HSE06, of the electrons alone, at long wavelengths predicts that NaLi₂Sb (Fm-3m) has a n_max − n_min of 0.000 and a refractive index (RI) of 2.830.
r²SCAN, of the electrons alone, at long wavelengths gives AgScTe2 (R-3m) a n_max − n_min of 0.299 and a refractive index (RI) of 3.516.
r²SCAN, of the electrons alone, at long wavelengths gives NaBBr₄ (Cmcm) a n_max − n_min of 0.048 and a refractive index (RI) of 1.728.
r²SCAN, of the electrons alone, at long wavelengths gives NaLi(BF₄)₂ (P-4) a n_max − n_min of 0.002 and a refractive index (RI) of 1.242.
r²SCAN, of the electrons alone gives Tl₂CdSnSe₄ (I-42m) a n_max − n_min of 0.121 and a refractive index (RI) of 2.913.
HSE06, of the electrons alone, at long wavelengths gives wurtzite AlN (P63mc) a n_max − n_min of 0.044 and a refractive index (RI) of 2.035. In the lab, it shows a refractive index of 2.1 (wurtzite, at 555 nm, 300 K).
r²SCAN, of the electrons alone, at long wavelengths predicts that Hg₂WO₄ (C2/c) has a n_max − n_min of 0.487 and a refractive index (RI) of 2.419.
r²SCAN, of the electrons alone, at long wavelengths predicts that Rb₆HgSe₄ (P6₃mc) has a n_max − n_min of 0.025 and a refractive index (RI) of 1.972.
r²SCAN, of the electrons alone predicts that SbI₃ (C2/m) has a n_max − n_min of 0.541 and a refractive index (RI) of 2.559. As measured, SbI3 (R-3) has a size of the birefringence of 0.46 (single crystal, at 700 nm, 295 K, uniaxial negative) and a refractive index of 2.78 (at 589 nm, 298 K).
HSE06+D3, of the electrons alone, at long wavelengths predicts that AsTeI (R3m) has a n_max − n_min of 1.092 and a refractive index (RI) of 3.830.
r²SCAN, of the electrons alone, at long wavelengths gives VO₂F (Cc) a n_max − n_min of 0.503 and a refractive index (RI) of 2.090.
r²SCAN, of the electrons alone, at long wavelengths gives Pb₃ScF₉ (R-3) a n_max − n_min of 0.004 and a refractive index (RI) of 1.758.
r²SCAN, of the electrons alone gives PI₃ (R-3) a n_max − n_min of 0.258 and a refractive index (RI) of 2.330.
r²SCAN, of the electrons alone, at long wavelengths gives HgTe₂O₅ (P2₁) a n_max − n_min of 0.139 and a refractive index (RI) of 2.257.
r²SCAN, of the electrons alone, at long wavelengths predicts that K₄HfTe₃Cl₂ (P2₁/m) has a n_max − n_min of 0.612 and a refractive index (RI) of 2.166.
r²SCAN, of the electrons alone, at long wavelengths gives NbC₂O₄ (Cm) a n_max − n_min of 0.273 and a refractive index (RI) of 2.052.
r²SCAN, of the electrons alone predicts that CaI₃(SCN) (P2₁/m) has a n_max − n_min of 0.650 and a refractive index (RI) of 1.982.
r²SCAN, of the electrons alone, at long wavelengths gives NaScS₂ (R3m) a n_max − n_min of 0.383 and a refractive index (RI) of 2.339.
r²SCAN, of the electrons alone, at long wavelengths gives chalcopyrite ZnGeAs2 (I-42d) a n_max − n_min of 0.073 and a refractive index (RI) of 3.650. Experimentally, it has a refractive index of 3.5 (experimental value quoted from a compilation).
HSE06, of the electrons alone, at long wavelengths predicts that pyrochlore Pb₂Ta₂O₇ has a n_max − n_min of 0.000 and a refractive index (RI) of 2.378.
r²SCAN, of the electrons alone, at long wavelengths predicts that KLiSiF₆ (P-31c) has a n_max − n_min of 0.005 and a refractive index (RI) of 1.341.
r²SCAN, of the electrons alone, at long wavelengths predicts that Li₂GeTe₂ (P-3m1) has a n_max − n_min of 1.151 and a refractive index (RI) of 3.690.
r²SCAN, of the electrons alone predicts that CaNbVO₆ (P1) has a n_max − n_min of 0.287 and a refractive index (RI) of 2.098.
r²SCAN, of the electrons alone, at long wavelengths predicts that Be(N₃)Cl (C2/m) has a n_max − n_min of 0.288 and a refractive index (RI) of 1.675.